DFT results

We ran GW (G0W0@PBE) on WMoSe4 (P-6m2) (-1.2% biaxial strain in the (0001) plane) (remark: doubtful) and found that its theoretical smallest direct gap is 1.996 eV. In experiments on unstrained WMoSe4 (alloy, P63/mmc), the smallest direct gap is 1.56 eV (optical absorption at room temperature).
We ran r²SCAN+rVV10 on InTe (P63/mmc) and found that its density is 5.65 g/cm³, its energy above competing phases is -41 meV/atom and its cohesive energy is 3.01 eV/atom. Experimentally, InTe (I4/mcm) has a density of 6.29 g/cm³ (298 K).
When c-BP (under +1.12% shear between [110] and [001]) is calculated with revPBE (remark: doubtful), the electron effective mass is 0.31 electron masses. In experiments on unstrained BP (zincblende, F-43m), the electron mass is 0.67 m_e (300 K).
When Ca3Mg2P8 (C2/m) is calculated with r²SCAN+rVV10, the density is 2.62 g/cm³, the energy above competing phases is 48 meV/atom and the cohesive energy is 3.84 eV/atom.
When CsMnFe3F12 (R3m) is calculated with DFT (r2SCAN), the volume is 16.9 Å³ per atom.
When Ba2AgO2Cl (R-3m) is calculated with DFT (r2SCAN), the electronic permittivity by r2SCAN is 3.55.
When K2PtTe (Cmcm) is calculated with r²SCAN+rVV10, the volume is 29.7 Å³ per atom.
We ran DFT (r2SCAN) on Mn4Co2Ga2C (I4/mmm) and found that its magnetic moment is 1.64 μB per atom.
We ran revPBE+D3(BJ) on a sheet of 4H-SnS2 (P63mc) (1 layer) and found that its cleavage energy is 0.57 J/m².
When ErBrCl2 (C2) is calculated with vdW-DF3-opt2, the density is 4.52 g/cm³.
When CsMnF2 (Cmcm) is calculated with r²SCAN+U, the density is 4.27 g/cm³, the energy above competing phases is 439 meV/atom and the states at Fermi level is 0.17 per eV per atom.
When a sheet of BiSbTe3 (R-3m) (1L) is calculated with SevenNet-0+D3(BJ) (machine-learned potential), the cleavage energy is 0.43 J/m².
When LiScCl3 (P-1) is calculated with a test of r²SCAN's magnetic order (no splitting calculated), the mean altermagnetic splitting in HSE06 is 0.000 eV.
When CaFe2Ge2 (C2/m) is calculated with DFT (r2SCAN), the magnetisation is 0.00 T, the size of the spin polarisation at Fermi level is 0.0 % and the lead of parallel spins over the best other order is -28.8 meV per magnetic atom.
When GaSbBP3 (P3m1) is calculated with PET-OMat-S (machine-learned potential) (remark: without LO-TO splitting), the highest zone-center phonon is 632 cm⁻¹.
We ran DFT (LDA) on BaSr3O4 (Pm-3m) and found that its transverse speed of sound in a polycrystal is 3.164 km/s and its elastic Debye temperature is 404.1 K.